Simulation summary

With r2SCAN meta-GGA, we obtain for the (110) surface of SmMg₂Si₂ in P4/mmm an E_surf of 1.07 J m-2.
With DFT-LDA, we obtain for a two-dimensional (2D) nanosheet of carbon (C) in R3̄m (5 layers thick) a cleaving energy of 0.17 J m-2.
Calculations on NaCaP in P4/nmm with r2SCAN+rVV10 yield an E_form of -0.96 eV/atom.
With r2SCAN, averaged at 300 K, we obtain for CdSiN2 in I-42d a ⟨mh*⟩ of 1.15 m_0.
With HSEsol, we obtain for Li₂BaSiSe₄ in P3₁21 an E_form of -1.39 eV/atom.
With r2SCAN meta-GGA, we obtain for Ca2AuBi in P21/m an average volume per atom of 28.5 Å³/atom.
Calculations on zincblende cadmium selenide with PET-OMAD-S (machine-learned potential) yield a B0 of 51 GPa. In the lab, CdSe (P63mc) shows a bulk modulus of 53.4 GPa.
With r2SCAN meta-GGA, we obtain for CsCl-type SmRh a crystallographic density Dx of 9.98 g/cm^3, an energy relative to the most stable decomposition products of 12 meV atom⁻¹ and a density of states at the Fermi energy of 0.58 per eV per atom.
With optB88-vdW, we obtain for CuAl in P6̄m2 a density of states within about 0.2 eV of the Fermi energy of 0.247 states/eV per atom and a Fermi velocity averaged over the Fermi surface of 8.815 10⁵ m/s.
With HSE06 hybrid DFT, we obtain for BiIrOS₂ in Pnma a theoretical bandgap energy of 1.22 eV.
Calculations on ordered Sc₀.₂₅Al₀.₇₅N in Pm3̄m with DFT-LDA yield an isotropic shear modulus μ (Hill approximation) of 204.9 GPa, an E_Hill of 484.9 GPa, an ω_max(Γ) of the simulation cell of 722.1 cm-1, a ΔE_mix vs. Fm3̄m ScN and Fm3̄m AlN of 169.9 meV atom⁻¹, a Poisson's ratio (Voigt–Reuss–Hill average) of 0.183 and a longitudinal acoustic velocity (polycrystalline average) of 11.22 km s⁻¹.
With DFT (PBEsol), we obtain for SrWS₄ in I4₁/a an elastic constant C13 of 28.83 GPa, an elastic constant C33 of 48.81 GPa, an elastic constant C44 of 12.84 GPa, a Poisson's ratio (Voigt–Reuss–Hill average) of 0.363, a longitudinal acoustic velocity (polycrystalline average) of 3.491 km s⁻¹ and a transverse acoustic velocity vT in polycrystalline form of 1.620 km s⁻¹.